DFT results

tetragonal β-Bi$_{2}$O$_{3}$ by DFT (r2SCAN) (remark: without LO-TO splitting) → highest optical phonon frequency at Γ 634 cm-1
CaMg2GaN3 (R3m) by DFT (r2SCAN) (remark: without LO-TO splitting) → highest optical phonon frequency at Γ 696 cm-1
rock-salt LiCl (Fm-3m) by PET-OMAD-S (machine-learned potential) (remark: without LO-TO splitting) → highest optical phonon frequency at Γ 198 cm-1; vs experimental value: LiCl (Fm-3m): highest zone-centre phonon 201 cm⁻¹ (film, far-infrared transmission)
La(CN$_{2}$)Cl (P2$_{1}$/m) by DFT (r2SCAN) (remark: without LO-TO splitting) → highest optical phonon frequency at Γ 2058 cm-1
hexagonal La$_{2}$O$_{2}$S, at p = 2 GPa by DFT (PBEsol) (remark: without LO-TO splitting) → highest optical phonon frequency at Γ 409 cm-1
antifluorite Be$_{2}$C, biaxial ε$_{∥}$ = -3%, (001) plane by DFT (PBEsol) (remark: without LO-TO splitting) → highest optical phonon frequency at Γ 790 cm-1
rock-salt ZnO (Fm-3m) by DFT (PBEsol) (remark: without LO-TO splitting) → highest optical phonon frequency at Γ 236 cm-1; vs experimental value: ZnO (P63mc): highest zone-centre phonon 552 cm⁻¹ (the silent B1 mode, at 10 K, by inelastic neutron scattering, on a single crystal)
ZnPt (P$\bar{6}$m2), in the unit cell of LiPt by PET-OMat-S (machine-learned potential) (remark: without LO-TO splitting) → highest optical phonon frequency at Γ 251 cm-1
Mg$_{3}$PbSe$_{4}$ (P$\bar{4}$3m) by DFT (PBEsol) (remark: without LO-TO splitting) → highest optical phonon frequency at Γ 272 cm-1
CdPtF$_{6}$ (R$\bar{3}$) by DFT (PBEsol) (remark: without LO-TO splitting) → highest optical phonon frequency at Γ 601 cm-1
CsCl-type YZn by DFT (r2SCAN) (remark: without LO-TO splitting) → highest optical phonon frequency at Γ 148 cm-1
InGaAlAs3 (Imm2) by PET-OMAD-S (machine-learned potential) (remark: without LO-TO splitting) → highest optical phonon frequency at Γ 352 cm-1
wurtzite AlN (P63mc), +1.5% uniaxial strain along [1-100] by DFT (PBEsol) (remark: without LO-TO splitting) → highest optical phonon frequency at Γ 711 cm-1; vs experimental value: AlN (F-43m): highest zone-centre phonon 646 cm⁻¹ (film, infrared spectroscopic ellipsometry)
ordered NbZr$_{0.5}$Ti$_{0.5}$N$_{2}$ (P4mm) by DFT (PBEsol) (remark: without LO-TO splitting) → highest optical phonon frequency at Γ 615 cm-1
ordered Sc$_{0.5}$In$_{0.5}$N (R$\bar{3}$m), biaxial ε$_{∥}$ = +1%, (10$\bar{1}$0) plane by MACE-MPA-0 (machine-learned potential) (remark: without LO-TO splitting) → highest optical phonon frequency at Γ 488 cm-1
KBrO$_{3}$ (R3m) by hybrid DFT (HSE06) (remark: without LO-TO splitting) → highest optical phonon frequency at Γ 846 cm-1
TiVC (R3m) by MACE-MPA-0 (machine-learned potential) (remark: without LO-TO splitting) → highest optical phonon frequency at Γ 566 cm-1
ordered Sc$_{0.5}$Ga$_{0.5}$N (P$\bar{4}$m2) by DFT (PBEsol) (remark: without LO-TO splitting) → highest optical phonon frequency at Γ 686 cm-1
NbTa$_{2}$C$_{3}$ (P$\bar{3}$m1) by PET-OMat-S (machine-learned potential) (remark: without LO-TO splitting) → highest optical phonon frequency at Γ 622 cm-1
SrHgO$_{2}$ (R$\bar{3}$m) by PET-OMAD-S (machine-learned potential) (remark: without LO-TO splitting) → highest optical phonon frequency at Γ 646 cm-1
defect chalcopyrite HgGa2S4 (I-4) by r2SCAN+rVV10 (remark: without LO-TO splitting) → highest optical phonon frequency at Γ 371 cm-1
rock-salt LaP (Fm-3m) by DFT (r2SCAN) (remark: without LO-TO splitting) → highest optical phonon frequency at Γ 158 cm-1
ScAl$_{2}$N$_{3}$ (P3m1) by PET-OMAD-S (machine-learned potential) (remark: without LO-TO splitting) → highest optical phonon frequency at Γ 765 cm-1
δ-HfN, uniaxial strain ∥ [001]: +2% by DFT (PBEsol) (remark: without LO-TO splitting) → highest optical phonon frequency at Γ 510 cm-1